* Cs3Tl(SeO3)2 (space group P-3m1): r2SCAN ab-plane hole mass 0.75 m_0, effective mass of holes in the c direction 1.2 m_0
* SrAg2ZrF8 (space group Pmmm): r2SCAN Bader partial charge averaged over Ag sites 0.82 e, Bader partial charge averaged over Sr sites 1.72 e, Bader partial charge averaged over Zr sites 2.90 e, Bader partial charge averaged over F sites -0.78 e
* Rb7H5S (space group Cmcm): r²SCAN+rVV10 mean atomic volume 28.7 A^3/atom
* alpha-Al2O3, F substitutional on O paired with a C substitutional on Al: HSE06 (remark: C_Al–F_O(-4) can rearrange into a lower defect; C_Al–F_O(-4) has rearranged away from the named sites; C_Al–F_O(-4) may not be converged; C_Al–F_O can rearrange into a lower defect; shallow levels aren't counted) minimum stable charge -4 e
* MgNb2Ir3 (space group P4/mmm): r2SCAN density of states within about 0.2 eV of the Fermi energy 0.767 states/eV per atom
* BaPd2Bi2 (space group I4/mmm): HSE06 computed Eg (with SOC) 0.00 eV
* Tl2PrPmS4 (space group P2/m): r²SCAN+rVV10 shifted to the HSE06 gap (remark: 4f levels left out) computed onset energy in excess of the band gap Eg 0.87 eV, photon energy hν at the 10 per micron onset of direct absorption 3.81 eV, direct-transition absorption coefficient α(589 nm) 0.00 per μm, ideal solar cell efficiency η (thickness L = 0.5 μm, direct absorption) 3.4 %
* CaAgAu3 (space group Cmcm): r2SCAN Bader partial charge averaged over Ca sites 1.48 e, Bader partial charge averaged over Ag sites 0.01 e, Bader partial charge averaged over Au sites -0.50 e
* Nb2Ga3Pd3 (space group C222): r2SCAN average distance d_avg from Ga to the 12 nearest atoms 2.809 Å
* La3Mn2Sb3O14 (space group R-3m): r²SCAN+U number of 5s electrons per antimony atom in filled states 0.7, occupied Sb 5s band centre relative to the VBM -9.34 eV, number of 5p electrons per antimony atom in filled states 1.1, occupied Sb 5p band centre relative to the VBM -6.00 eV, number of 2p electrons per oxygen atom in filled states 5.0, occupied O 2p band centre relative to the VBM -3.60 eV
* L10 MnPt, isolated Cr impurity: r2SCAN (remark: it replaces Mn) dissolution enthalpy under solute-saturated conditions -0.25 eV, ΔV -0.2 Å³ per solute atom, magnetic moment of the solute atom 3.4 Bohr magnetons
* PbMg3SeTe3 (space group P3m1): HSE06 computed energy band gap 2.02 eV
* rhombohedral CaSnF6(01-12)/tetragonal AgAlS2(110) interface: r²SCAN+rVV10 work of separation per unit area 0.63 J m⁻², shortest interfacial contact distance 1.73 Å, interfacial dipole energy -0.44 eV
* Ra2NiPuO6 (space group Fm-3m): r²SCAN+U saturation magnetic polarisation Js 0.31 T
* ordered In0.2Ga0.4Al0.4Sb (space group Cm): PET-OMAD-S (machine-learned potential) lowest zone-center optical phonon frequency (negative if imaginary) 40.43 cm⁻¹
* SrMo2Ge2C (space group P4/mmm): r2SCAN number of 2p electrons per carbon atom in filled states 3.2, normalized first moment of the occupied C 2p projected density of states about EF -4.07 eV
* Sc2MnGe2 (space group P4/mbm): r2SCAN DOS(EF) 0.41 per eV per atom
* Sr2Si2Se5 (space group P21/c), P substitutional on Se, site 4e at 0.09 0.08 0.94, in the growth that favours it most: r²SCAN+rVV10 with HSE06 band edges E_f(q = +1, EF = E_VBM) 0.22 eV, E_f(q = 0, EF = E_VBM) 1.07 eV, E_f(q = -1, EF = E_VBM) 1.95 eV
* Sr3SnSe4 (space group P4/mmm), hole carriers: HSE06 with spin–orbit coupling peak thermoelectric power factor per relaxation time at 300 K 8.7 ×10¹⁰ W/(m K² s), peak thermoelectric power factor per relaxation time at 600 K 16 ×10¹⁰ W/(m K² s)
* KHS (space group R3m): HSEsol computed energy band gap 4.23 eV
* U3O8 (space group Cmmm): r²SCAN+U mean atomic volume 15.4 A^3/atom [measured: U3O8 (C222): volume 15.08 Å³/atom (diffraction)]
* SrCaNi(PO4)2 (space group P-1): r²SCAN+U elastic stiffness constant C44 50.3 GPa, elastic stiffness constant C55 45.5 GPa, elastic stiffness constant C66 36.9 GPa, elastic stiffness constant C14 10.1 GPa, elastic stiffness constant C15 16.6 GPa, elastic stiffness constant C16 6.4 GPa
* Hf2NiSi2 (space group P4/mbm): r2SCAN DOS(EF) 0.36 per eV per atom
* Li2SnN2 (space group P-3m1): r²SCAN shifted to the HSE06 gap photon energy hν at the 1 per micron onset of direct absorption 3.47 eV, computed onset energy in excess of the band gap Eg 0.29 eV, photon energy hν at the 10 per micron onset of direct absorption 4.19 eV, direct-transition absorption coefficient α(589 nm) 0.00 per μm, ideal solar cell efficiency η (thickness L = 0.5 μm, direct absorption) 1.2 %